monoclinic HfO2 (P21/c): calculated and measured properties

Formation energy
- calculated, r²SCAN+D3(BJ)-ATM: -3.833 eV/atom
- calculated, DFT-PBE: -3.486 eV/atom
- calculated, r²SCAN+D4: -3.852 eV/atom
- calculated, r²SCANh: -3.834 eV/atom
- calculated, SevenNet-0+D3(BJ) (machine-learned potential): -3.666 eV/atom
- calculated, vdW-DF-C09: -3.828 eV/atom
- calculated, BEEF-vdW, with its ensemble's spread: -3.497 eV/atom
- calculated, DFT (LDA): -4.032 eV/atom
- calculated, r²SCAN+rVV10: -3.864 eV/atom
- calculated, HSE06, corrected for spin-orbit coupling: -3.632 eV/atom
- calculated, DFT-r2SCAN: -3.802 eV/atom
- calculated, DFT-PBEsol: -3.633 eV/atom
- calculated, DFT-HSE06: -3.638 eV/atom
- calculated, PW91: -3.666 eV/atom
- experiment: -1113 kJ/mol, or -3.845 eV/atom (formation enthalpy, monoclinic, 298 K)
- experiment: -1145 kJ/mol, or -3.956 eV/atom (formation enthalpy, monoclinic)
- experiment: -1144.7 kJ/mol, or -3.9547 eV/atom (formation enthalpy, monoclinic, 298 K)
- experiment: -1140 kJ/mol, or -3.93 eV/atom (formation enthalpy, monoclinic, 298 K)

Cohesive energy
- calculated, RPA, on the r²SCAN structure: 7.53 eV/atom
- calculated, r²SCAN+rVV10: 7.99 eV/atom
- calculated, DFT-PBE: 7.68 eV/atom
- calculated, DFT-r2SCAN: 7.82 eV/atom
- calculated, the RPA on formation and cohesion (on r²SCAN's orbitals): 7.53 eV/atom
- experiment: 7.6959 eV per atom (monoclinic, 0 K)
- experiment: 7.81 eV per atom (monoclinic, atomization enthalpy at 298 K, thermochemical cycle)

Direct gap
- calculated, DFT-PBE: 4.11 eV
- calculated, BLYP: 4.14 eV
- calculated, QSGW with the vertex: 7.02 eV
- calculated, r²SCAN+rVV10: 4.65 eV
- calculated, GW (G0W0@r²SCAN): 5.91 eV
- calculated, TPSS: 4.10 eV
- calculated, r²SCAN+SOC: 4.66 eV
- calculated, PBE0: 6.53 eV
- calculated, DFT-PBEsol: 4.04 eV
- calculated, DFT-r2SCAN: 4.66 eV
- calculated, mBJ: 5.75 eV
- calculated, revPBE: 4.18 eV
- calculated, DD-r²SCANH with spin-orbit coupling, on the r²SCAN structure: 6.61 eV
- calculated, GW (G0W0@PBEsol): 5.83 eV
- experiment: 5.61 eV (smallest direct gap, monoclinic, powder, 300 K, diffuse reflectance)

Young's modulus
- calculated, DFT (LDA): 271 GPa
- calculated, r²SCAN+rVV10: 266 GPa
- calculated, SevenNet-l3i5+D3(BJ) (machine-learned potential): 243.4 GPa
- calculated, r²SCAN+U: 265 GPa
- calculated, DFT-r2SCAN: 265 GPa
- calculated, DFT-PBEsol: 268.1 GPa
- calculated, SevenNet-0 (machine-learned potential): 230.2 GPa
- calculated, PET-OMAD-S (machine-learned potential): 255.2 GPa
- calculated, DFT-PBE: 255.2 GPa
- calculated, MACE-MPA-0 (machine-learned potential): 240.6 GPa
- calculated, MACE-MPA-0+D3(BJ) (machine-learned potential): 233.1 GPa
- calculated, PET-OMat-S (machine-learned potential): 253.7 GPa
- experiment: 246 GPa (monoclinic, ceramic, 298 K)

Heat capacity at 300 K
- calculated, DFT-r2SCAN: 56.34 J/(K mol HfO2)
- calculated, DFT-PBEsol: 56.7 J/(K mol HfO2)
- calculated, PET-OMAD-S (machine-learned potential): 57.21 J/(K mol HfO2)
- calculated, r²SCAN, quasi-harmonic to first order, at constant pressure, with the electrons' part, if any: 57 J/(K mol HfO2)
- experiment: 60.3 J/(mol K) (heat capacity, 298.15 K, evaluated compilation)

Static dielectric constant
- calculated, DFT-PBE: 18.72
- calculated, DFT (LDA): 16.87
- calculated, r²SCAN+D3(BJ)-ATM: 17.48
- calculated, PBE0: 16.8
- calculated, r²SCANh: 17
- calculated, DFT-HSE06: 16.9
- calculated, DFT-PBEsol: 17.54
- calculated, DFT-r2SCAN: 17.67
- experiment: 17 (monoclinic)
- experiment: 18 (monoclinic, 298 K, approximate)

Density
- calculated, DFT (LDA): 10.48 g/cm³
- calculated, r²SCAN+rVV10: 10.2 g/cm³
- calculated, DFT-PBEsol: 10.32 g/cm³
- calculated, r²SCANh: 10.14 g/cm³
- calculated, PBE0: 10.08 g/cm³
- calculated, DFT-r2SCAN: 10.1 g/cm³
- calculated, r²SCAN0: 10.21 g/cm³
- calculated, DFT-PBE: 9.863 g/cm³
- calculated, DFT-HSE06: 10.08 g/cm³
- calculated, r²SCAN+U: 10.1 g/cm³
- experiment: 10.3 g/cm³ (monoclinic, powder)
- experiment: 10.108 g/cm³ (monoclinic, baddeleyite type, 298 K, X-ray density)
- experiment: 10050 kg/m³, or 10.05 g/cm³ (monoclinic)

Shear modulus
- calculated, DFT-r2SCAN: 103 GPa
- calculated, MACE-MPA-0+D3(BJ) (machine-learned potential): 89.64 GPa
- calculated, DFT (LDA): 106 GPa
- calculated, r²SCAN+U: 103 GPa
- calculated, MACE-MPA-0 (machine-learned potential): 92.18 GPa
- calculated, PET-OMat-S (machine-learned potential): 97.8 GPa
- calculated, DFT-PBEsol: 104.8 GPa
- calculated, PET-OMAD-S (machine-learned potential): 99.71 GPa
- calculated, DFT-PBE: 98.79 GPa
- calculated, SevenNet-l3i5+D3(BJ) (machine-learned potential): 95.04 GPa
- calculated, r²SCAN+rVV10: 105 GPa
- calculated, SevenNet-0 (machine-learned potential): 90.47 GPa
- experiment: 109.2 GPa (powder, sonic resonance at room temperature)

Entropy at 300 K
- calculated, PET-OMAD-S (machine-learned potential): 56.34 J/(K mol HfO2)
- calculated, DFT-PBEsol: 54.93 J/(K mol HfO2)
- calculated, DFT-r2SCAN: 54.18 J/(K mol HfO2)
- experiment: 59.4 J/(mol K) (standard entropy, monoclinic, 298 K)
- experiment: 14.18 cal/(mol K) (standard entropy, monoclinic, 298 K)
- experiment: 59 J/(mol K) (standard entropy, monoclinic)

Debye temperature
- calculated, PET-OMAD-S (machine-learned potential): 459.9 K
- calculated, MACE-MPA-0 (machine-learned potential): 446.3 K
- calculated, DFT-PBEsol: 471.1 K
- calculated, SevenNet-0 (machine-learned potential): 439.6 K
- calculated, MACE-MPA-0+D3(BJ) (machine-learned potential): 438.7 K
- calculated, PET-OMat-S (machine-learned potential): 458.7 K
- calculated, DFT-PBE: 452.9 K
- calculated, SevenNet-l3i5+D3(BJ) (machine-learned potential): 450 K
- calculated, DFT-r2SCAN: 470 K
- experiment: 484 K (polycrystal, from elastic constants, from sonic-resonance elastic moduli)